Calculated properties

compound, space group, system, functional, remark, result, lab value
hexagonal vanadium diboride, -, -, DFT (PBEsol), -, second-order elastic constant C33 519.0 GPa; second-order elastic constant C44 245.4 GPa; largest normal-mode wavenumber at the simulation cell's Brillouin-zone center 952.7 1/cm; ν_H 0.164; v_L (polycrystal) 11.10 km s⁻¹; v_t (polycrystal) 7.033 km s⁻¹, -
tetragonal iridium vanadium oxide IrVO4, "P-421m, #113", -, DFT (PBE), -, G 90 GPa; E 241 GPa, -
monoclinic rubidium vanadium oxide Rb2V2O5, "C2/m, #12", -, r²SCAN+rVV10, -, G 37 GPa; E 93 GPa, -
orthorhombic potassium beryllium bromide KBeBr3, "Immm, #71", -, HSE06 hybrid DFT, -, computed VBM–CBM gap 5.48 eV, -
Nb (niobium), -, (001) in-plane biaxial strain of +1.5%, DFT (PBE), -, density of states within about 0.2 eV of the Fermi energy 1.517 states/eV per atom; Fermi velocity averaged over the Fermi surface 5.519 10⁵ m/s; direction-averaged ω_p 9.232 eV; intraband plasma frequency ω_p (E ∥ ab) 9.130 eV; intraband plasma frequency ω_p (E ∥ c) 9.433 eV; direction-averaged resistivity scaling figure of merit (ρ_0λ) 3.882 10⁻¹⁶ Ω m², "unstrained Nb (Im-3m): plasma energy = 7.91 eV (from infrared Drude fit, optical), plasma energy = 7.21 eV (from infrared Drude fit, optical), product of resistivity and mean free path = 3.7 10⁻¹⁶ Ω m² (the empirical constant of Goodman and Kuhn)"
half-Heusler HfNiSi, -, -, DFT (PBE), -, direction-averaged hole mass m_h (harmonic mean) 0.650 m_0; Hill shear modulus 85.91 GPa; E_VRH 216.8 GPa; second-order elastic constant C11 265.7 GPa; second-order elastic constant C12 94.99 GPa, -
trigonal InGa2P2As, "P3m1, #156", -, GW (G₀W₀@PBE), -, computed minimum vertical band gap 1.135 eV, -
cubic barium calcium selenide BaCa3Se4, "Pm-3m, #221", -, r2SCAN meta-GGA, the crystal is unstable, energy cost of selenium loss to the elemental solid 4.38 eV per Se atom, -
orthorhombic tungsten molybdenum silicide WMoSi4, "Cmmm, #65", -, DFT (PBEsol), -, density of states within about 0.2 eV of the Fermi energy 0.084 states/eV per atom; Hill shear modulus 195.6 GPa; E_VRH 455.5 GPa; direction-averaged ω_p 2.604 eV; direction-averaged resistivity scaling figure of merit (ρ_0λ) 48.88 10⁻¹⁶ Ω m²; ν_H 0.165, -
tetragonal yttrium gallium nitride YGaN2, "P-4m2, #115", (110) in-plane biaxial strain of -0.75%, PET-MAD-S 1.6 (machine-learned potential), -, cell volume per atom 14.5 Å³ per atom, -
rhombohedral PtGeS, "R3m, #160", -, HSE06 hybrid DFT, -, computed VBM–CBM gap 0.48 eV, -
double perovskite Ba2ScNbO6, Fm-3m, -, r2SCAN meta-GGA, -, magnetization M 0.00 Bohr magnetons per atom, -
"Te–Al in Si (thickness 3 µm, doping 1.5E15 cm-3)", -, -, "PBE plus HSE06's difference at one k-point, with HSE06 band edges", -, first defect level above the valence band maximum 0.984 eV; E_C − E_T of the last level 0.171 eV, -
hexagonal Ca-Cu-Be compound Ca4Cu3Be5, "P-6m2, #187", -, r2SCAN meta-GGA, -, magnetization M 0.00 Bohr magnetons per atom, -
YSc2SbTe2, P63/mmc, -, "r²SCAN, for the best-conducting or the mean polarisation", -, lowest plasmon resonance energy (max-conductivity or avg. polarization) 16.15 eV, -
monoclinic nickel boride Ni3B2, "C2/c, #15", -, r2SCAN meta-GGA, -, mismatch between the occupied parts of the Ni d band and the copper d band 0.54 eV, -